Computed values

| Crystal | Symmetry | System | Method | Result | measured |
|---|---|---|---|---|---|
| Ta (tantalum) | Im-3m, no. 229 | +2.4% uniaxial strain along [111] | r2SCAN+SOC | density of states within about 0.2 eV of the Fermi level 1.349 states/eV per atom; mean Fermi velocity 5.740 10⁵ m/s; Drude plasma energy (mean over directions) 8.591 eV; Drude plasma energy (in the basal plane) 8.584 eV; Drude plasma energy (along c) 8.604 eV; resistivity times mean free path, ρλ (mean over directions) 4.382 10⁻¹⁶ Ω m² | unstrained Ta (Im-3m): plasma energy 6.2 eV |
| ordered Ta0.5Nb0.5C (11-20) | R3m, no. 160 | 7.7 Å film | r2SCAN+SOC | density of states within about 0.2 eV of the Fermi level 0.407 states/eV per atom | - |
| Co3PtMn4 | Im-3m | - | optB88-vdW | density of states within about 0.2 eV of the Fermi level 0.708 states/eV per atom; spin polarisation near the Fermi level 80.87 %; largest spin moment on one atom 3.179 μB | - |
| Al1 Ge1 Ni1 | F-43m, no. 216 | +0.8% uniaxial strain along [110] | r2SCAN+SOC | density of states within about 0.2 eV of the Fermi level 0.332 states/eV per atom; mean Fermi velocity 9.100 10⁵ m/s; energy relative to the unstrained cell 0.440 meV/atom; uniaxial stress, positive in tension 1.277 GPa | - |
| Ge1 Sn2 | Fm-3m, no. 225 | - | rSCAN | density of states within about 0.2 eV of the Fermi level 0.405 states/eV per atom; mean Fermi velocity 9.848 10⁵ m/s | - |
| Al3 Ta2 | Cmcm, no. 63 | at 15 GPa | DFT (r2SCAN) | density of states within about 0.2 eV of the Fermi level 0.522 states/eV per atom | - |
| Cu1 Sb2 Sn1 (110) | I-42d, no. 122 | 10.9 Å film | DFT (LDA) | density of states within about 0.2 eV of the Fermi level 0.359 states/eV per atom | - |
| face-centered cubic platinum | - | +2.25% biaxial strain in the (111) plane | r2SCAN+SOC | density of states within about 0.2 eV of the Fermi level 1.511 states/eV per atom; mean Fermi velocity 4.198 10⁵ m/s; Drude plasma energy (mean over directions) 7.511 eV; Drude plasma energy (in the basal plane) 7.187 eV; Drude plasma energy (along c) 8.121 eV; resistivity times mean free path, ρλ (mean over directions) 4.498 10⁻¹⁶ Ω m² | unstrained Pt (Fm-3m): plasma energy 5.15 eV (Drude fit by eye to infrared optical constants), plasma energy 6.6 eV (300 K, infrared Drude fit) |